{"formula": "MoCoRhAl3", "sg": "Pmma", "case": "2 + 2 superlattice", "xc": "r²SCAN", "Co–neighbour distance averaged over the 8 closest atoms [Å]": 2.476}
{"formula": "Mg3Cu13", "sg": "P4mm", "xc": "r²SCAN", "absorption cross section per particle volume (C_abs/V) for a small sphere immersed in water, 400 to 700 nm [μm²/μm³]": 28, "absorption cross section per particle volume (C_abs/V) for a small sphere immersed in water, 700 to 1350 nm [μm²/μm³]": 0.96}
{"formula": "C22H30O6S2", "sg": "P-1", "xc": "r²SCAN+rVV10", "E_f [eV per atom]": -0.22}
{"formula": "CsAcW2O7", "sg": "P4/mmm", "xc": "r²SCAN+U", "electron effective mass m_n* (density of states) [m_0]": 12, "effective density of states for electrons at room temperature [per cm³]": 9.9e+20, "energy offset of the next same-spin conduction band [eV]": 0.00, "m_h* [m_0]": 2.1, "effective hole mass for density of states calculations [m_0]": 5.1, "effective density of states in the valence band at room temperature [per cm³]": 2.9e+20}
{"formula": "Mg3PtZn2", "sg": "P4/mmm", "xc": "MACE-MPA-0 (machine-learned potential)", "lowest Γ-point phonon frequency excluding acoustic modes (imaginary reported as negative) [cm-1]": 82.28}
{"formula": "C6H12N6O10Zn", "sg": "P-1", "xc": "r²SCAN+rVV10", "effective mass m_n* for electrons 4° away from [101] [m_0]": 8.3, "effective mass m_n* for electrons 14° away from [011] [m_0]": 42}
{"formula": "rhombohedral RbHoO2 (10-14)/cuprite Cu2O (110) junction, fit 2", "xc": "r²SCAN+rVV10 with HSE06 band edges", "remark": "4f levels left out", "E_v(film) - E_v(substrate) [eV]": -1.34, "E_c(film) - E_c(substrate) [eV]": 1.77}
{"formula": "Ni8FeCo", "sg": "Cmmm", "case": "on the lattice of Rh8FeCo", "xc": "r²SCAN", "magnetic moment [μB/atom]": 1.13}
{"formula": "La2Cu2O5", "sg": "Pbam", "xc": "r²SCAN+U", "ρ [g/cm^3]": 7.17, "decomposition energy (negative if stable) [meV per atom]": 18}
{"formula": "SNF", "sg": "P-421c", "case": "at 4 GPa", "xc": "DD-r²SCANH", "calculated E_g [eV]": 5.98}
{"formula": "Bi25O38", "sg": "P1", "xc": "r²SCAN", "elastic stiffness constant C45 [GPa]": -5.8, "elastic stiffness constant C46 [GPa]": -1.5, "elastic stiffness constant C56 [GPa]": 0.1}
{"formula": "Cu2MgO4", "sg": "I41/a", "case": "Cl on O's site, in equilibrium with the phases into which the crystal would decompose", "xc": "r²SCAN with HSE06 band edges", "remark": "further charges may be stable", "formation energy with the Fermi level at midgap [eV]": 2.85}
{"formula": "CsNaPo", "sg": "P4/nmm", "xc": "r²SCAN", "r2SCAN band gap without spin-orbit coupling [eV]": 1.97}
{"formula": "Li3Zn2SbO6", "sg": "C2/m", "case": "O vacancy, site 4i at 0.26 0 0.73", "xc": "r²SCAN with HSE06 band edges", "remark": "further charges may be stable", "double donor level (+2/+1) above E_v [eV]": 2.25, "double donor level (+2/+1) below E_c [eV]": 2.29, "donor level (+1/0) above E_v [eV]": 2.32, "donor level (+1/0) below E_c [eV]": 2.23}
{"formula": "Rb2CaP2O6", "sg": "R-3m", "xc": "r²SCAN", "minimum phosphorus–oxygen bond distance d_min [Å]": 1.53, "minimum calcium–oxygen bond distance d_min [Å]": 2.34, "minimum rubidium–oxygen bond distance d_min [Å]": 2.99}
{"formula": "a-Ge50S30Si11Sn9", "xc": "r²SCAN+rVV10", "remark": "a learned potential made the glass", "mass density [g/cm^3]": 4.23}
{"formula": "Zn3(AsO4)2", "sg": "P2_1/c", "case": "hole carriers", "xc": "r²SCAN + spin-orbit coupling", "peak τ-scaled power factor σS²/τ at room temperature [×10¹⁰ W/(m K² s)]": 7.1, "peak τ-scaled power factor σS²/τ at 600 K [×10¹⁰ W/(m K² s)]": 11, "peak τ-scaled power factor σS²/τ at 900 K [×10¹⁰ W/(m K² s)]": 12}
{"formula": "MgTi4Se8", "sg": "R-3m", "xc": "r²SCAN", "zz component of the Mg electric-field-gradient tensor in its principal axis system [×10²¹ V/m²]": -0.06, "EFG asymmetry parameter η at the Mg site": 0.00, "magnitude of the Mg quadrupole coupling constant [MHz]": 0.290, "Mg NQR frequency ν_NQR (highest line) [MHz]": 0.087}
{"formula": "SmNi2As2", "sg": "P4/nmm", "xc": "r²SCAN", "lightness in the CIE L*a*b* color space": 76, "a*": -2, "CIELAB yellow-blue coordinate b*": 1, "C*_ab": 2}
{"formula": "UAu2Sn", "sg": "I4/mmm", "xc": "r²SCAN", "plasma energy [eV]": 3.61, "v_F,rms [×10⁵ m/s]": 5.29, "product of resistivity and mean free path [×10⁻¹⁶ Ω m²]": 21.5, "min. plasma freq. [eV]": 3.02, "maximum Drude plasma frequency [eV]": 3.87, "resistivity scaling figure of merit ρλ for the best axis [×10⁻¹⁶ Ω m²]": 19.0}
{"formula": "C14H12O2S2", "sg": "P-1", "xc": "r²SCAN+rVV10", "hull distance [meV per atom]": 227, "crystal binding energy relative to isolated atoms [eV per atom]": 5.00, "ρ [g/cm^3]": 1.57}
{"formula": "Pb5Zr3Ti2O15", "sg": "Cmm2", "xc": "r²SCAN shifted to the HSE06 gap", "n(0)": 2.32, "electronic contribution to the dielectric constant": 5.36, "refractive index at 589 nm": 2.39, "optical birefringence (λ → ∞)": 0.008, "Δn at 589 nm": 0.012, "Abbe's number": 23, "lab value": "PbZr0.6Ti0.4O3 (alloy, R3m): refractive index 2.45 (film, at 800 nm, ellipsometry)"}
{"formula": "Nb3Al2C", "sg": "P4_132", "case": "chromium incorporated on the niobium sublattice, 8.33% Cr", "xc": "r²SCAN", "remark": "doubtful: the moment doesn't fit the electron count, so bands are partly filled on this k-mesh", "calculated gap between the highest occupied and lowest unoccupied levels [eV]": 0.000}
{"formula": "W68Si32 metallic glass", "xc": "r²SCAN", "remark": "a learned potential made the glass", "harmonic vibrational heat capacity per unit mass at 500 K [kJ/(kg K)]": 0.179, "harmonic vibrational heat capacity per unit mass at 600 K [kJ/(kg K)]": 0.181}
{"formula": "Au2AgGa", "sg": "P4/mmm", "xc": "r²SCAN", "mean imaginary dielectric constant ε₂ due to interband transitions at wavelengths of 800 to 2500 nm": 26}
{"formula": "LiMg4Au3Al4O12", "sg": "C2/m", "xc": "r²SCAN with independent particles and HSE06's gap, at long wavelengths", "independent-particle birefringence Δn in the long-wavelength limit": 0.314, "n(0) (IPA)": 2.23}
{"formula": "GeSi2O6", "sg": "C2/c", "case": "chlorine incorporated on the oxygen sublattice, site 8f at 0.11 0.12 0.55", "xc": "r²SCAN with HSE06 band edges", "zero-phonon line for hole capture in charge state 0 [eV]": 4.00, "E_rel (h⁺ capture at q = 0) [eV]": 2.44, "average phonon energy for hole capture in charge state 0 [meV]": 47, "photoluminescence peak energy for radiative recombination of a valence-band hole with the defect in charge state 0 [eV]": 1.56, "emission FWHM at room temperature for hole capture in charge state 0 [eV]": 0.94}
{"formula": "MgZnO2", "sg": "P4/mmm", "case": "+1% uniaxial strain along [110], other dimensions held", "xc": "PBEsol+D3(BJ)", "strain energy [meV per atom]": 1.061, "uniaxial stress (tension positive) [GPa]": 3.471}
{"formula": "Al2Ge2O7", "sg": "C2/m", "xc": "r²SCAN", "magnitude of the Ge quadrupole coupling constant [MHz]": 23.5, "Ge NQR frequency ν_NQR (highest line) [MHz]": 3.86}
{"formula": "hexagonal La2O3", "case": "cobalt incorporated on the lanthanum sublattice", "xc": "r²SCAN with HSE06 band edges", "double acceptor level (-1/-2) above E_v [eV]": 4.15, "double acceptor level (-1/-2) below E_c [eV]": 1.14, "triple acceptor level (-2/-3) above E_v [eV]": 4.52, "triple acceptor level (-2/-3) below E_c [eV]": 0.77, "transition level (-3/-4) above E_v [eV]": 5.11}
{"formula": "BaPd3Ga4", "sg": "P4/mmm", "case": "neutral Ba interstitial, 32-atom cell, from the pure elements", "xc": "PET-OMat-S (machine-learned potential)", "ΔE_f [eV]": 2.85}
{"formula": "BaPtSn2Si", "sg": "I4mm", "xc": "r²SCAN", "Re ε_r at 633 nm wavelength": 6.0, "imaginary part of the dielectric function at 633 nm": 21}